First-principles data

Task: estimate the r2SCAN+rVV10 result for NbTaCo3Ir intermetallic (space group #160).
Answer: DOS within ~0.4 eV of EF 0.928 states/eV per atom, spin polarisation in the vicinity of the Fermi level -17.72 % and max. atomic spin moment ms 1.687 μB

Task: estimate the DFT-r2SCAN result for YPt2B2C (space group I4/mmm).
Answer: average second-order on-site IFC of Y atoms 78 N/m, average second-order on-site IFC of Pt atoms 247 N/m, average second-order on-site IFC of B atoms 221 N/m and average second-order on-site IFC of C atoms 367 N/m

Q: What does WC give for WC-type ZrTe (uniaxial [11-20] strain of -0.75%)?
A: The lowest zone-center optical phonon frequency (negative if imaginary) is 201.3 cm-1.

Q: What does PBEsol+DMFT at 600 K give for the zinc cobalt nitride ZnCo3N4 (space group #215) (double counting: following, bands: pbesol, kelvin: 600)?
A: The DMFT magnetic-ion character of the band-edge states (lesser of the two edge values, 0 if there is no gap or a broad band defines it) is 0.00 %.

Q: What does r2SCAN+rVV10 give for the scandium rhodium phosphide ScRhP (space group #62)?
A: The calculated band gap Eg is 0.00 eV.

Task: estimate the r2SCAN+U result for the magnesium nickel cobalt oxide Mg14NiCoO16 (space group #47) (T/K = 600).
Answer: κL along a in a single 100 nm grain 9.3 W/mK, b-axis κph within one 100 nm crystallite 9.3 W/mK and κL ∥ c (within one 100 nm grain) 8.2 W/mK

Q: What does DFT-r2SCAN give for the vacancy-C pair (VAs–CAs) in cubic BAs (remark: C_As–v_As(0) can rearrange into a lower defect; v_As(+1) can rearrange into a lower defect)?
A: The binding energy of the complex for (C_As–V_As)⁰ from C_As⁻¹ + V_As⁺¹ (> 0 is attractive) is 0.84 eV.

Task: estimate the DFT-HSE06 result for the barium yttrium indium selenide Ba2YInSe5 (space group #36).
Answer: calculated smallest valence-to-conduction band separation at the same k-point 2.04 eV and calculated E_gap with SO coupling 1.92 eV
Measurements on it find a band gap of 2.31 eV (powder, diffuse reflectance).

Task: estimate the DFT-r2SCAN result for the potassium thorium copper phosphide KThCu2P2 (space group #164).
Answer: bare conduction-electron plasma energy Ep 2.51 eV, minimum unscreened ħω_p over polarizations 0.69 eV, lowest plasmon energy ħω_pl 0.71 eV, onset of interband transitions 0.79 eV, transparency bandwidth above the plasmon resonance 0.09 eV and solar absorptance of an opaque sample 63 %

Task: estimate the DFT-r2SCAN result for the magnesium antimonide Mg7Sb (space group #225).
Answer: Sb 5s contribution to N(EF) in states per eV per Sb atom 0.018 and Sb 5p contribution to N(EF) in states per eV per Sb atom 0.39

Task: estimate the DFT-r2SCAN result for Fe5B3 (space group I4/mcm).
Answer: F_vib including zero-point energy at 50 K 65 meV per atom, F_vib including zero-point energy at 100 K 64 meV per atom, F_vib including zero-point energy at 200 K 57 meV per atom, F_vib including zero-point energy at 298 K 42 meV per atom, F_vib including zero-point energy at 600 K -39 meV per atom and F_vib including zero-point energy at 1000 K -203 meV per atom

Q: What does r2SCAN+rVV10 give for GeVTe4 (space group #36)?
A: The VBM-referenced center of mass of the occupied Te 5s partial DOS is -11.17 eV, the per-atom electron population of the occupied Te(5p) states is 4.2 and the VBM-referenced center of mass of the occupied Te 5p partial DOS is -2.84 eV.